DFT results

Sn<sub>4</sub>Ga<sub>2</sub>Co<sub>2</sub>SrBa (Amm2) | r2SCAN+rVV10 | density of states within about 0.2 eV of the Fermi level: 0.616 states/eV per atom
Co2HfSi2 (I4/mmm) | GGA-PBEsol | density of states within about 0.2 eV of the Fermi level: 0.503 states/eV per atom
AgMo<sub>5</sub> (P2/m) | GGA-PBEsol | density of states within about 0.2 eV of the Fermi level: 0.629 states/eV per atom | shear modulus (Hill average): 77.47 GPa | Young's modulus (Hill average): 209.9 GPa | Poisson's ratio (Hill average): 0.355 | longitudinal speed of sound in a polycrystal: 5.735 km/s | transverse speed of sound in a polycrystal: 2.722 km/s
trinickel silicide (Ni<sub>3</sub>Si) (P6<sub>3</sub>/mmc) | r²SCAN | density of states within about 0.2 eV of the Fermi level: 0.583 states/eV per atom
Au3In (Pm-3m) | M06-SX | density of states within about 0.2 eV of the Fermi level: 0.237 states/eV per atom | mean Fermi velocity: 16.00 10⁵ m/s
CoW<sub>2</sub>Ta<sub>3</sub> (P4/mmm), on the lattice of Ta3W2Mo | SG4 | density of states within about 0.2 eV of the Fermi level: 0.861 states/eV per atom
NbZr<sub>3</sub>N<sub>2</sub> (Amm2) | HSE | density of states within about 0.2 eV of the Fermi level: 0.328 states/eV per atom
Zn<sub>3</sub>La (Pmmn) | r2SCAN+SOC | density of states within about 0.2 eV of the Fermi level: 0.661 states/eV per atom
Au<sub>4</sub>NiY<sub>5</sub> (P4/mmm) | r2SCAN+rVV10 | density of states within about 0.2 eV of the Fermi level: 0.590 states/eV per atom
L12 PtFe<sub>3</sub>, -1.2% biaxial strain in the (110) plane | TM | density of states within about 0.2 eV of the Fermi level: 0.975 states/eV per atom | mean Fermi velocity: 3.265 10⁵ m/s | spin polarisation near the Fermi level: -61.39 % | largest spin moment on one atom: 2.752 μB | energy relative to the unstrained cell: 0.752 meV/atom | mean in-plane stress, positive in tension: -1.548 GPa; vs experimental value: unstrained PtFe3 (Pm-3m): ordered moment = 2.7 μB (for Fe)
Cl4 Cs2 I2 Ta1 (I4/mmm) | r²SCAN | density of states within about 0.2 eV of the Fermi level: 0.977 states/eV per atom
FeCr2S4 (C2/m), -2.4% biaxial strain in the (001) plane, other dimensions held | optB88-vdW | density of states within about 0.2 eV of the Fermi level: 0.656 states/eV per atom
ZrTaAl4 (F-43m) | HSE | density of states within about 0.2 eV of the Fermi level: 0.399 states/eV per atom
(010) Zn<sub>6</sub>MnMg surface (Amm2), 4.1 Å film | GGA-PBEsol | density of states within about 0.2 eV of the Fermi level: 0.463 states/eV per atom | largest spin moment on one atom: 3.209 μB
La5Ag (P4/mmm), +3% biaxial strain in the (110) plane, other dimensions held | r2SCAN+rVV10 | density of states within about 0.2 eV of the Fermi level: 1.488 states/eV per atom | energy relative to the unstrained cell: 11.18 meV/atom | mean in-plane stress, positive in tension: 1.608 GPa
Pd<sub>3</sub>Cu<sub>3</sub>C<sub>2</sub> (R32), on the lattice of Cu3Ni3C2 | GGA-PBEsol | density of states within about 0.2 eV of the Fermi level: 0.414 states/eV per atom
Ti2Ru (Cmcm) | r2SCAN-L | density of states within about 0.2 eV of the Fermi level: 0.786 states/eV per atom
FePSe4 (C2/m) | r2SCAN-L | density of states within about 0.2 eV of the Fermi level: 0.160 states/eV per atom | spin polarisation near the Fermi level: -72.66 % | largest spin moment on one atom: 1.084 μB
Ta5Pb (Cmmm) | HSE | density of states within about 0.2 eV of the Fermi level: 0.471 states/eV per atom | shear modulus (Hill average): 77.12 GPa | Young's modulus (Hill average): 204.0 GPa | Poisson's ratio (Hill average): 0.322 | longitudinal speed of sound in a polycrystal: 4.236 km/s | transverse speed of sound in a polycrystal: 2.169 km/s
Heusler Fe<sub>2</sub>MnSi, +1.6% biaxial strain in the (110) plane | LDA | density of states within about 0.2 eV of the Fermi level: 1.006 states/eV per atom | mean Fermi velocity: 1.326 10⁵ m/s | spin polarisation near the Fermi level: 96.30 % | largest spin moment on one atom: 2.319 μB
copper (Cu) (R-3m) | AM05 | density of states within about 0.2 eV of the Fermi level: 0.297 states/eV per atom | mean Fermi velocity: 10.37 10⁵ m/s
PbCo<sub>3</sub> (Cmcm) | GGA-PBEsol | density of states within about 0.2 eV of the Fermi level: 0.913 states/eV per atom | spin polarisation near the Fermi level: -37.70 % | shear modulus (Hill average): 31.48 GPa | Young's modulus (Hill average): 87.79 GPa | largest spin moment on one atom: 1.605 μB | Poisson's ratio (Hill average): 0.394
Zn<sub>3</sub>RhCa<sub>2</sub>, (10-10)-oriented slab, about 9 Å thick (on the ordered crystal's own axes), with Ba for the outermost Ca | mBEEF | density of states within about 0.2 eV of the Fermi level: 0.571 states/eV per atom
(001) TiSi2-type titanium digermanide surface, 10.9 Å film | LDA | density of states within about 0.2 eV of the Fermi level: 0.739 states/eV per atom